Calculated properties

We ran DFT (r2SCAN) on Pb5Al3F19 phase V and found that its V/N is 14 A^3/atom. In experiments on Pb5Al3F19 (I4cm), the volume is 13.38 Å³/atom (160 K, diffraction).
We ran DFT (r2SCAN) on CsSi(P2O7)F (P21) and found that its mean Bader basin volume V_Bader of Cs is 37.2 Å3, its mean Bader basin volume V_Bader of Si is 2.4 Å3, its mean Bader basin volume V_Bader of P is 2.8 Å3, its mean Bader basin volume V_Bader of O is 15.3 Å3 and its mean Bader basin volume V_Bader of F is 15.0 Å3.
When CaTaSbO6 (P-31c) is calculated with DFT (r2SCAN), the magnitude of the Ta quadrupole coupling constant is 1169 MHz, the highest-frequency Ta NQR line is 251 MHz, the principal component of the electric field gradient at the antimony site is 2.20 ×10²¹ V/m², the (V_xx − V_yy)/V_zz at the Sb site is 0.00, the magnitude of the Sb quadrupole coupling constant is 28.9 MHz and the highest-frequency Sb NQR line is 8.66 MHz.
When BaPd4Bi12 (Im-3, #204) is calculated with r2SCAN+rVV10, the reflectance at 450 nm is 60 %, the reflectance at 550 nm is 62 %, the reflectance at 633 nm is 67 % and the reflectance at 650 nm is 67 %.